Values from experiment

composition	volume of the conventional unit cell (measured)
CuO (C2/c, Z = 4, diffraction)	80.88 Å³, or 10.11 Å³ per atom
IrAs3 (Im-3, Z = 8)	607.1 Å³, or 18.97 Å³ per atom
Co21Zr2B6 (Cr23C6 type (tau), Fm-3m, 116 atoms per cell)	1190 Å³, or 10.26 Å³ per atom
In5Se5Cl (P21/m, Z = 2, diffraction)	576.4 Å³, or 26.20 Å³ per atom
Mn2O3 (Mn2O3 type, cI80, Ia-3, 80 atoms per cell)	832.7 Å³, or 10.41 Å³ per atom
Th3Sb4 (I-43d, Z = 4, diffraction)	826.3 Å³, or 29.51 Å³ per atom
In4Se3 (orthorhombic layered, Pnnm, 28 atoms per cell, X-ray diffraction)	768.4 Å³, or 27.44 Å³ per atom
ZrTl4S4 (P-1, Z = 5, 296 K, diffraction)	1184 Å³, or 26.31 Å³ per atom
WC (P-6m2, 2 atoms per cell, powder, X-ray diffraction at 1 bar)	20.74 Å³, or 10.37 Å³ per atom
Y8Co5 (P21/c, 52 atoms per cell, diffraction)	1245 Å³, or 23.95 Å³ per atom
CsAg2BiS3 (P21/c, 28 atoms per cell, diffraction)	737.6 Å³, or 26.34 Å³ per atom
Na2S4 (tetragonal, I-42d, 48 atoms per cell)	1085 Å³, or 22.61 Å³ per atom